First-principles data

crystal, space group, case, functional, result, measured
F1 Mg1 Sb1 Sr1, "P4/nmm, tetragonal", vacant Sb site, r²SCAN with HSE06 band edges, "ZPL (h⁺ capture at q = 0) 1.46 eV; reorganization energy for hole capture by the q = 0 defect 0.37 eV; average phonon energy for hole capture in charge state 0 25 meV; Huang–Rhys factor S (lower bound, hole capture, q = 0) 14.8; classical barrier ΔE_b for non-radiative hole capture in the 0 charge state 0.79 eV; free-to-bound emission peak (radiative hole capture, initial q = 0) 1.09 eV", -
Rb2Cu2CrS4, P42/mcm, -, HSE06, calculated minimum direct band gap 1.55 eV, -
Ag6Zn6Sn, Immm, -, r2SCAN, reflectivity (450 nm) 75 %; reflectivity (550 nm) 76 %; reflectivity (633 nm) 76 %; reflectivity (650 nm) 76 %, -
SrPd2As2 (strontium palladium arsenide), "P4/nmm, tetragonal", -, r2SCAN, intraband plasma frequency 4.05 eV; r.m.s. Fermi speed 5.18 ×10⁵ m/s; figure of merit ρ_0λ 17.6 ×10⁻¹⁶ Ω m²; minimum plasma energy ħω_p 2.18 eV; maximum plasma frequency 4.72 eV; resistivity–mean free path product along the best axis 13.2 ×10⁻¹⁶ Ω m², -
CaSeO3, P21/m, -, r2SCAN, electron density-of-states effective mass 3.5 mₑ; effective density of states in the conduction band at 300 K 1.6e+20 cm⁻³; E_CB2 − E_CB1 0.72 eV; effective mass of a hole (m*_h) 1.8 mₑ; valence-band density-of-states effective mass 7.1 mₑ; effective valence band density of states (300 K) 4.7e+20 cm⁻³, -
BaLa2Ru, R3m, -, r2SCAN, intraband plasma frequency 1.46 eV; r.m.s. Fermi speed 2.80 ×10⁵ m/s; figure of merit ρ_0λ 70.2 ×10⁻¹⁶ Ω m²; minimum plasma energy ħω_p 1.45 eV; maximum plasma frequency 1.48 eV; resistivity–mean free path product along the best axis 67.5 ×10⁻¹⁶ Ω m², -
V2RuC (vanadium ruthenium carbide), "R-3m, rhombohedral", -, r2SCAN, spectral width of the indefinite-permittivity range 0.00 eV; mean imaginary part of the interband dielectric function from 800 to 2500 nm 54, -
WH (tungsten hydride), "P6_3/mmc, hexagonal", -, r2SCAN, volume-normalised absorption cross-section of a small spherical particle in water over 400–700 nm 9.9 μm²/μm³; volume-normalised absorption cross-section of a small spherical particle in water over 700–1350 nm 5.3 μm²/μm³, -
Na4BiIn3O8 (sodium bismuth indium oxide), "R-3m, rhombohedral", -, r²SCAN + spin-orbit coupling, spin-splitting energy ΔE (VB) 0.00 meV; valence-band linear Rashba/Dresselhaus spin-splitting coefficient 0.00 eV Å; conduction-band spin splitting 0.00 meV; spin-splitting parameter α of the conduction band 0.00 eV Å, -
Na2Sc3Te6, C2/m, no spin, r²SCAN+rVV10, enthalpy of formation -1.31 eV per atom, -
wurtzite ZnTe, "P6_3mc, hexagonal", -, evGW0@r²SCAN, "calculated direct gap E_g,dir 2.616 eV", "ZnTe (P63mc): band gap = 2.3 eV (nanostructure, micro-photoluminescence of single nanowires at room temperature)"
Ba4 Nb2 O12 Te1, "R3m, rhombohedral", evaluated at temperature T = 300 K, r2SCAN, third-order force as a percentage of the second-order force for classical thermal displacements 15; 4ph percentage of the scattering rate of heat-carrying modes 10; Wigner coherence term as a percentage of total κ_L 18, -